Calculated properties

WC run on AuCs [Pm-3m], -1.2% biaxial strain in the (110) plane (remark: doubtful) finished: m_e* = 0.20 m0
MS2 run on CaZn3O4 [P-43m] finished: m_e* = 0.24 m0
GGA-PBEsol run on wolframite-type InO4Ta finished: m_e* = 1.02 m0
MS2 run on zinc-blende BP [F-43m] finished: m_e* = 0.32 m0; vs measured: electron mass = 0.67 m_e (zincblende, 300 K)
LDA (VWN) run on 2H-SnS2 [P-3m1], -1% biaxial strain in the (0001) plane finished: m_e* = 0.36 m0
rSCAN run on ordered Ga0.5Al0.5N [R3m] finished: m_e* = 0.24 m0
r²SCAN+D4 run on B2PSb [R3m], +1.5% uniaxial strain along [0001] finished: m_e* = 0.30 m0
r2SCAN meta-GGA run on CdPbSe2 [P-4m2] finished: m_e* = 0.31 m0
GGA-PBEsol run on BaCO3 [R3m] finished: m_e* = 0.91 m0
GGA-PBEsol run on cubic AsB [F-43m], +1% biaxial strain in the (001) plane finished: m_e* = 0.30 m0
GGA-PBEsol run on CdCSe3 [R-3c] (remark: doubtful: the gap is so narrow that the bands may be inverted) finished: m_e* = 0.26 m0
GGA-PBE run on periclase (MgO), +0.8% uniaxial strain along [001] finished: m_e* = 0.35 m0
GGA-PBEsol run on ScGa2AlN4 [P-42m], +1% biaxial strain in the (001) plane finished: m_e* = 0.26 m0
revTPSS run on AlBiO6Sc2 [R3], on the lattice of BiFe2AlO6 finished: m_e* = 0.83 m0
r²SCAN+rVV10 run on Ca2MgSi2Sr [Pmc2_1] finished: m_e* = 0.47 m0
r²SCAN+rVV10 run on demicheleite-(Cl) (BiClS) finished: m_e* = 0.67 m0
GGA-PBEsol run on ordered Mg0.5Zn0.5S0.5Se0.5 [Pmm2] finished: m_e* = 0.18 m0
r2SCAN meta-GGA run on ordered Ge0.5Sn0.5SSe, 2D form, +1.2% uniaxial strain along a shortest lattice vector finished: m_e* = 0.34 m0
SCAN run on Rh2O3(II)-type In2O3 finished: m_e* = 0.17 m0; vs measured: In2O3 (Ia-3): electron mass = 0.3 m_e (density-of-states)
AM05 run on half-Heusler ScNiSb [F-43m], +1% biaxial strain in the (111) plane (remark: doubtful: the gap is so narrow that the bands may be inverted) finished: m_e* = 0.87 m0
r²SCAN+rVV10 run on orthorhombic MgN2Sn finished: m_e* = 0.19 m0
DFT-LDA run on defect chalcopyrite CdGa2S4 [I-4], at 6 GPa finished: m_e* = 0.22 m0; vs measured: CdGa2S4 (I-4) at ambient pressure: electron mass = 0.19 m_e (single crystal, in the basal plane, 10 K, analysis of measured exciton spectra)
r²SCAN+rVV10 run on BrScSe [Pmmn] finished: m_e* = 1.39 m0
r2SCAN meta-GGA run on AgCuS [Cmme] finished: m_e* = 0.17 m0
TPSS run on ZrSiC2 [P3m1] finished: m_e* = 0.25 m0
GGA-PBEsol run on ordered Ba0.25Sr0.75S [Pm-3m] finished: m_e* = 0.41 m0
GGA-PBEsol run on Ba2SrTi3O9 [Cmmm] finished: m_e* = 0.55 m0
PBEsol+SOC run on cubic Rb2Se finished: m_e* = 0.31 m0
PBE+D3(BJ) run on PtS8SnZr2 [C2/m], 2D form, 1 layer finished: m_e* = 0.42 m0
r2SCAN meta-GGA run on AgCl5Cs2Ge [Cm] finished: m_e* = 0.54 m0
GGA-PBEsol run on ilmenite-type GeMgO3, at 12 GPa finished: m_e* = 0.36 m0
SCAN run on TiPt2S2Se4, sheet, +1% uniaxial strain along a shortest lattice vector (remark: doubtful) finished: m_e* = 1.13 m0